* rhombohedral ScAlO3 (scandium aluminate) in R3c, #161: hybrid DFT (HSE06) computed smallest direct gap 6.80 eV
* SrCuInSe3 in P21/m: hybrid DFT (HSE06) computed smallest direct gap 1.16 eV, computed band gap with SOC 1.16 eV
* Ge2ON2 in Cc: hybrid DFT (HSE06) computed smallest direct gap 4.29 eV, computed band gap with SOC 4.07 eV
* monoclinic SrLa2O2(O2)2 in C2/m, #12: hybrid DFT (HSE06) computed smallest direct gap 5.03 eV
* rhombohedral HgCd4Se5 in R3m, #160: HSE06+D3 computed smallest direct gap 1.02 eV, calculated density 6.24 g/cm³, energy relative to competing phases 1 meV/atom
* monoclinic C6H16I2N2Pt in C2/c, #15: hybrid DFT (HSE06) computed smallest direct gap 3.52 eV, computed band gap with SOC 3.36 eV, computed Eg^dir (with SOC) 3.42 eV
* triclinic C6H10 in P-1, #2: hybrid DFT (HSE06) computed smallest direct gap 5.85 eV, computed band gap with SOC 5.84 eV
* monoclinic C2H4O in P21/c, #14: hybrid DFT (HSE06) computed smallest direct gap 7.52 eV, computed band gap with SOC 7.39 eV
* monoclinic ZnMnPa2O8 in C2, #5: hybrid DFT (HSE06) computed smallest direct gap 3.19 eV, computed band gap with SOC 3.09 eV
* spinel Y2MgSe4: r²SCAN+rVV10 computed smallest direct gap 1.77 eV
* triclinic FeGe(BO3)2 in P-1, #2: hybrid DFT (HSE06) computed smallest direct gap 3.94 eV
* Zn(BF4)F in C2/c: DFT (r2SCAN) computed smallest direct gap 5.99 eV
* monoclinic K3VCl7 in Cm, #8: hybrid DFT (HSE06) computed smallest direct gap 2.23 eV
* triclinic Al6TeO12 in P-1, #2: hybrid DFT (HSE06) computed smallest direct gap 4.40 eV, computed band gap with SOC 4.40 eV, calculated density 4.57 g/cm³, energy relative to competing phases 67 meV/atom
* cubic (NH4)2TcCl6 in Fm-3m, #225: r²SCAN+rVV10 computed smallest direct gap 2.07 eV
* MnScCl6 in C2: hybrid DFT (HSE06) computed smallest direct gap 1.59 eV
* orthorhombic BiCoO3 (bismuth cobaltite) in Pnma, #62: r²SCAN+U computed smallest direct gap 1.12 eV
* triclinic BaAl2(P2O7)2 in P-1, #2: DFT (r2SCAN) computed smallest direct gap 6.42 eV
* Sr2Cu2HfS5 in C2/m: hybrid DFT (HSE06) computed smallest direct gap 1.33 eV, computed band gap with SOC 1.06 eV, computed Eg^dir (with SOC) 1.33 eV
* Hg2PCl2 in C2/m: r²SCAN+rVV10 computed smallest direct gap 2.54 eV, computed band gap with SOC 1.89 eV
* monoclinic Na2SrP2S6·8H2O in C2/c, #15: hybrid DFT (HSE06) computed smallest direct gap 4.52 eV, computed band gap with SOC 4.52 eV
* K2CuGeBr5 in Cmc21: hybrid DFT (HSE06) computed smallest direct gap 2.52 eV, computed band gap with SOC 2.49 eV
* monoclinic Na2In2GeS6 in Cc, #9, lattice parameters and atomic positions from r2SCAN+rVV10: hybrid DFT (HSE06) computed smallest direct gap 3.39 eV [experiment: band gap 3.17 eV (powder, 298 K, UV-vis diffuse reflectance)]
* triclinic Sr3ZnCoO6 in P-1, #2: hybrid DFT (HSE06) computed smallest direct gap 2.88 eV